Computed values

## Sc4RuAg3 (P4/mmm)
DFT-PBEsol results
lowest ω_opt(Γ) (< 0 if imaginary): 61.61 cm^-1
basal-plane ρ_e-ph at 300 K: 20.57 μΩ·cm
phonon-limited resistivity along the c axis at 300 K: 15.94 μΩ·cm
λ_e-ph: 0.310
electron mean free path at 300 K: 6.346 nm

## anti-Ruddlesden-Popper Ca4Sb2O (I4/mmm), O vacancy
r2SCAN+rVV10 with HSE06 band edges results
remark: further charges may be stable
no-phonon line energy for hole trapping by the defect in charge state 0: 1.00 eV
d_FC (hole capture, initial charge state 0): 0.27 eV
avg. phonon energy (h⁺ capture at q = 0): 32 meV
lower bound on the Huang–Rhys factor S for hole capture in charge state 0: 8.3
classical barrier ΔE_b for non-radiative hole capture in the 0 charge state: 0.50 eV
photoluminescence peak energy for radiative recombination of a valence-band hole with the defect in charge state 0: 0.73 eV

## sodium metathioantimonite (NaSbS2) (C2/c)
DFT-HSE06 results
remark: doubtful: the result may owe much to the strain of another method's geometry
computed bandgap energy: 0.9 eV
experimental value: band gap = 1.73 eV (monoclinic, powder, 300 K, UV-Vis diffuse reflectance)

## Ca5Rh2Au (I4/mcm)
DFT-r2SCAN results
zz component of the Rh electric-field-gradient tensor in its principal axis system: -3.08 ×10²¹ V/m²
electric field gradient asymmetry η at the rhodium nucleus: 0.06

## Pd2Au (I4/mmm), Ga substituting for Au, 1 in 9
DFT (LDA) results
density of states within about 0.4 eV of the Fermi energy: 1.127 states/eV per atom

## LiGdCr2O8 (I-4m2)
DFT-r2SCAN results
Gd magnetic moment: 6.87 μB

## Sc4Ta2In3C3 (C2/c)
DFT-r2SCAN results
plasma frequency ω_p: 3.10 eV
RMS Fermi velocity: 3.65 ×10⁵ m/s
λ × ρ_0: 20.5 ×10⁻¹⁶ Ω m²
smallest intraband plasma frequency: 1.29 eV
maximum plasma energy ħω_p: 3.77 eV
ρλ product along the best axis: 13.9 ×10⁻¹⁶ Ω m²

## Pm-3m MgAu(110) on Pnma Sb2S3(100)
r2SCAN+rVV10 results
minimum distance across the interface d_min: 2.53 Å
interface dipole potential step ΔV: -0.144 eV

## NaSn(C2O4)F·H2O (P-1), electrons
r2SCAN+SOC results
remark: The electrons are so heavy that they may hop rather than move in bands, which the calculation assumes
maximum power factor per unit relaxation time (PF/τ) at 300 K: 7.7 ×10¹⁰ W/(m K² s)
maximum power factor per unit relaxation time (PF/τ) at 600 K: 7.7 ×10¹⁰ W/(m K² s)
maximum power factor per unit relaxation time (PF/τ) at 900 K: 6.9 ×10¹⁰ W/(m K² s)

## Ti4IrPd (P4/mmm)
DFT-r2SCAN results
ΔH_f: -0.6 eV per atom

## Ti2Pd3Ag (P4/mmm)
DFT-r2SCAN results
zz component of the Ti electric-field-gradient tensor in its principal axis system: 1.10 ×10²¹ V/m²
electric field gradient asymmetry η at the titanium nucleus: 0.00
Ti NQCC (absolute value): 6.56 MHz
highest Ti NQR frequency: 1.41 MHz
zz component of the Ag electric-field-gradient tensor in its principal axis system: 0.80 ×10²¹ V/m²
electric field gradient asymmetry η at the silver nucleus: 0.00

## Mn3TiO8 (P6_3mc)
r2SCAN+U and HSE06 results
remark: signs depend on the cell's orientation
d15: 5.2 pC/N
d31: 0.8 pC/N
d33: 2.7 pC/N

## HfCoGa (P-62m)
DFT-r2SCAN results
Co-site μ_spin magnitude (incl. SOC): 0.88 μB
net spin moment μ_S from a spin-orbit calculation: 0.25 μB per formula unit

## dysprosium(III) chloride (DyCl3) (Cmcm), 300 K
r2SCAN+rVV10 results
median speed of the phonons responsible for heat conduction along the easiest heat-flow direction: 2.4 km s⁻¹
median lifetime of phonons carrying heat along the best-conducting direction: 11 ps

## Ca6GaN5 (P6_3/mcm)
DFT-HSE06 results
computed minimum direct energy gap: 1.81 eV
computed electronic band gap E_g with SOC included: 1.63 eV

## V3Cr2Ru (P4/mmm)
DFT-r2SCAN results
reflectance at 450 nm: 61 %
reflectance at 550 nm: 61 %
reflectance at 633 nm: 60 %
reflectance at 650 nm: 59 %

## non-crystalline Al0.62Y0.15Zr0.13La0.1O1.56
r2SCAN with HSE06's shift results
remark: a learned potential made the glass
computed optical gap E_opt from Tauc extrapolation: 5.889 eV
RI at 633 nm: 1.820

## rhodium diarsenide (RhAs2) (P2_1/c), point defect O_{As}, atomic position 4e: 0.16, 0.13, 0.82
DD-RSH-CAM results
E(0/-) - E_VBM: 0.00 eV
E_CBM - E(0/-): 0.50 eV

## Rb3CrSe4 (Pnma)
r2SCAN+rVV10 results
volume per atom: 32 Å³/atom

## LiCaCd(BF4)F4 (I-4m2), ion: Mn2+, site: Cd
a hybrid's calculation of manganese's light (HSE06 ΔSCF on r2SCAN+U's structure, scaled to measurement) results
luminescence energy of divalent manganese: 2.42 eV

## La2CuGaAl6 (P4mm)
DFT-r2SCAN results
volume per atom: 20 Å³/atom

## Sc3MgC (Pmmm)
DFT-r2SCAN results
3d orbital population per Sc atom (occupied states): 1.8
Sc 3d-band center vs. E_F (occupied states): -1.53 eV
2p orbital population per C atom (occupied states): 3.5
C 2p-band center vs. E_F (occupied states): -2.59 eV

## rhombohedral BFO, O 1s
r2SCAN+U results
binding energy with respect to the top of the valence band: 527.93 eV

## Er4Ni13C4 (Cmmm)
DFT-r2SCAN results
plasma frequency ω_p: 2.05 eV
RMS Fermi velocity: 2.03 ×10⁵ m/s
λ × ρ_0: 26.4 ×10⁻¹⁶ Ω m²
smallest intraband plasma frequency: 1.83 eV
maximum plasma energy ħω_p: 2.17 eV
ρλ product along the best axis: 24.4 ×10⁻¹⁶ Ω m²